Crystal, Space group, experiment, Theory, Result
LaSc3Cu8, "P3m1, no. 156", -, DFT-r2SCAN, energy above the ground-state hull 54 meV/atom; atomization energy per atom 4.11 eV per atom; D(EF) 0.66 per eV per atom; bare Sommerfeld coefficient 18.6 mJ/(mol K²); ρ 6.92 g/cm^3
rock-salt InN, Fm-3m, "InN (P63mc): heat capacity 38.64 J/(mol K) (297 K, differential scanning calorimetry), standard entropy 10.4 cal/(mol K) (298.15 K); InN (wurtzite, P63mc): linear thermal expansion coefficient 3.8 10⁻⁶/K (298 K)", DFT-r2SCAN, average linear CTE at 300 K 10.16 ×10⁻⁶ K⁻¹; average Grüneisen parameter at 300 K 2.063; constant-pressure heat capacity (Cp) at 300 K 42.74 J/(mol K); S_298.15 46.66 J/(mol K)
Zr3Ti3Sn2Ge, "P-62m, no. 189", -, PBEsol+DMFT, linear specific heat coefficient γ 12.960 mJ/(mol K²)
Ti8Ni3Pd, "P4/mmm, no. 123", -, DFT-r2SCAN, energy above the ground-state hull 2 meV/atom; atomization energy per atom 4.95 eV per atom; D(EF) 0.66 per eV per atom; bare Sommerfeld coefficient 18.7 mJ/(mol K²); ρ 6.21 g/cm^3
YAuSi2, "Cmcm, no. 63", -, DFT-r2SCAN, energy above the ground-state hull 107 meV/atom; atomization energy per atom 4.81 eV per atom; D(EF) 0.26 per eV per atom; bare Sommerfeld coefficient 2.40 mJ/(mol K²); ρ 7.57 g/cm^3; E_form (SOC) -0.600 eV per atom
MgNiAl, "Pnma, no. 62", -, DFT-r2SCAN, energy above the ground-state hull 135 meV/atom; atomization energy per atom 3.63 eV per atom; D(EF) 0.42 per eV per atom; bare Sommerfeld coefficient 2.94 mJ/(mol K²); ρ 4.05 g/cm^3
Ti4SiC2N3, "R3m, no. 160", -, PBEsol+DMFT, linear specific heat coefficient γ 10.94 mJ/(mol K²)
Ti5AlTe2, "I4/mcm, no. 140", -, DFT-r2SCAN, energy above the ground-state hull 30 meV/atom; atomization energy per atom 4.50 eV per atom; D(EF) 0.86 per eV per atom; bare Sommerfeld coefficient 16.24 mJ/(mol K²); ρ 6.12 g/cm^3; E_form (SOC) -0.546 eV per atom
ZrNi5, "Cmmm, no. 65", "ZrNi5 (AuBe5 type, F-43m): Sommerfeld coefficient 34.5 mJ/(mol K²)", DFT-r2SCAN, energy above the ground-state hull 93 meV/atom; atomization energy per atom 5.03 eV per atom; D(EF) 0.99 per eV per atom; bare Sommerfeld coefficient 13.98 mJ/(mol K²); ρ 8.82 g/cm^3
Sc5Mn, C2/m, -, DFT-r2SCAN, energy above the ground-state hull 58 meV/atom; atomization energy per atom 3.87 eV per atom; D(EF) 0.82 per eV per atom; bare Sommerfeld coefficient 11.64 mJ/(mol K²); ρ 3.35 g/cm^3
NbPt, "Pmma, no. 51", -, DFT-r2SCAN, vibrational entropy at 50 K 6.2 J/(mol K); vibrational entropy at 100 K 23.8 J/(mol K); vibrational entropy at 200 K 52.0 J/(mol K); vibrational entropy at 298 K 70.6 J/(mol K); vibrational entropy at 600 K 104.6 J/(mol K); vibrational entropy at 1000 K 130.0 J/(mol K)
α-LiAlO2, R-3m, "heat capacity 67.83 J/(mol K) (α, 298.15 K)", "a learned potential, harmonic, at constant volume, on a structure that the potential relaxed and DFT didn't", MLIP harmonic CV(298 K) 66.0 J/(mol K)
ZrTiBi, "I4/mmm, no. 139", -, DFT-r2SCAN, energy above the ground-state hull 9 meV/atom; atomization energy per atom 4.58 eV per atom; D(EF) 0.47 per eV per atom; bare Sommerfeld coefficient 3.30 mJ/(mol K²); ρ 8.76 g/cm^3; E_form (SOC) -0.328 eV per atom
La8CoSn2, "C2/m, no. 12", -, DFT-r2SCAN, energy above the ground-state hull 42 meV/atom; atomization energy per atom 4.27 eV per atom; D(EF) 0.80 per eV per atom; bare Sommerfeld coefficient 20.9 mJ/(mol K²); ρ 6.85 g/cm^3; E_form (SOC) -0.390 eV per atom
KNiGa2(PO4)3·2H2O, "C2/c, no. 15", -, r2SCAN+U, heat capacity at constant volume (50 K) 65 J/(mol K); heat capacity at constant volume (100 K) 162 J/(mol K); heat capacity at constant volume (200 K) 295 J/(mol K); heat capacity at constant volume (298 K) 380 J/(mol K); heat capacity at constant volume (600 K) 505 J/(mol K); heat capacity at constant volume (1000 K) 560 J/(mol K)
zinc titanium nitride (ZnTiN2), "I-42d, no. 122", -, DFT-r2SCAN, vibrational entropy at 50 K 3.6 J/(mol K); vibrational entropy at 100 K 16.4 J/(mol K); vibrational entropy at 200 K 45.2 J/(mol K); vibrational entropy at 298 K 71.2 J/(mol K); vibrational entropy at 600 K 129.2 J/(mol K); vibrational entropy at 1000 K 177.6 J/(mol K)
La8ZnIn2, "C2/m, no. 12", -, DFT-r2SCAN, energy above the ground-state hull 26 meV/atom; atomization energy per atom 3.75 eV per atom; D(EF) 0.97 per eV per atom; bare Sommerfeld coefficient 25.3 mJ/(mol K²); ρ 6.52 g/cm^3
monoclinic divanadium trioxide (V2O3), -, V2O3 (R-3c): heat capacity 24.83 cal/(mol K) (298 K), "r2SCAN+U, quasi-harmonic to first order, at constant pressure, with the electrons' part, if any", Cp(300 K) from r2SCAN+U 93.5 J/(mol K)
Sr2PdPt4Ga3, "P-4m2, no. 115", -, DFT-r2SCAN, energy above the ground-state hull 70 meV/atom; atomization energy per atom 4.74 eV per atom; D(EF) 0.41 per eV per atom; bare Sommerfeld coefficient 9.6 mJ/(mol K²); ρ 10.82 g/cm^3; E_form (SOC) -0.822 eV per atom
Ta3SbS8, "P63mc, no. 186", -, DFT-r2SCAN, energy above the ground-state hull 47 meV/atom; atomization energy per atom 5.09 eV per atom; D(EF) 0.31 per eV per atom; bare Sommerfeld coefficient 8.6 mJ/(mol K²); ρ 5.66 g/cm^3; E_form (SOC) -0.917 eV per atom
HfZr3Co4Pd4In4, "P-43m, no. 215", -, PBEsol+DMFT, linear specific heat coefficient γ 109.10 mJ/(mol K²)
Ba2YAg5Se6, C2/m, -, r2SCAN+rVV10, heat capacity at constant volume (50 K) 178 J/(mol K); heat capacity at constant volume (100 K) 281 J/(mol K); heat capacity at constant volume (200 K) 329 J/(mol K); heat capacity at constant volume (298 K) 340 J/(mol K); heat capacity at constant volume (600 K) 347 J/(mol K); heat capacity at constant volume (1000 K) 349 J/(mol K)
cubic SrRuO3, Pm-3m, "SrRuO3 (Pnma): Sommerfeld coefficient 30 mJ/(mol K²) (from 1 to 7 K, by relaxation calorimetry, on a polycrystal); SrRuO3 (orthorhombic, Pnma): density 6.484 g/cm³", DFT-r2SCAN, energy above the ground-state hull 26 meV/atom; atomization energy per atom 5.35 eV per atom; D(EF) 0.23 per eV per atom; bare Sommerfeld coefficient 2.75 mJ/(mol K²); ρ 6.43 g/cm^3
Ti5Te6, "C2/m, no. 12", -, r2SCAN+DMFT at 600 K with a fixed double counting, "spectral weight on magnetic ions normalised to the total at the poorer edge of the DMFT energy gap, assigned 0 if there is no gap or a broad band sets it 0.00 %; electronic heat capacity coefficient by DMFT 53 mJ/(mol K²)"
VAu, "P4/nmm, no. 129", -, PBEsol+DMFT, linear specific heat coefficient γ 16.136 mJ/(mol K²)
Ba3Pd9Sn2, "Immm, no. 71", -, DFT-r2SCAN, energy above the ground-state hull 86 meV/atom; atomization energy per atom 4.09 eV per atom; D(EF) 0.34 per eV per atom; bare Sommerfeld coefficient 11.2 mJ/(mol K²); ρ 8.24 g/cm^3; E_form (SOC) -0.546 eV per atom
Ti2MoNi, P4/mmm, -, DFT-r2SCAN, energy above the ground-state hull 21 meV/atom; atomization energy per atom 5.17 eV per atom; D(EF) 0.87 per eV per atom; bare Sommerfeld coefficient 8.20 mJ/(mol K²); ρ 7.13 g/cm^3
BaCa2P2, "P-3m1, no. 164", -, DFT-r2SCAN, S_298.15 169.15 J/(mol K)
Zn2PdF6, "P-31m, no. 162", -, DFT-r2SCAN, heat capacity at constant volume (50 K) 36.9 J/(mol K); heat capacity at constant volume (100 K) 97.2 J/(mol K); heat capacity at constant volume (200 K) 168.3 J/(mol K); heat capacity at constant volume (298 K) 195.3 J/(mol K); heat capacity at constant volume (600 K) 216.0 J/(mol K); heat capacity at constant volume (1000 K) 221.4 J/(mol K)
Ni6GaSe2, "I4mm, no. 107", -, DFT-r2SCAN, energy above the ground-state hull 51 meV/atom; atomization energy per atom 4.25 eV per atom; D(EF) 0.53 per eV per atom; bare Sommerfeld coefficient 11.25 mJ/(mol K²); ρ 8.18 g/cm^3
MgFe6Ge4, "R-3m, no. 166", -, PBEsol+DMFT, linear specific heat coefficient γ 262.9 mJ/(mol K²)
Mn3B4, "Immm, no. 71", -, PBEsol+DMFT, linear specific heat coefficient γ 63.406 mJ/(mol K²)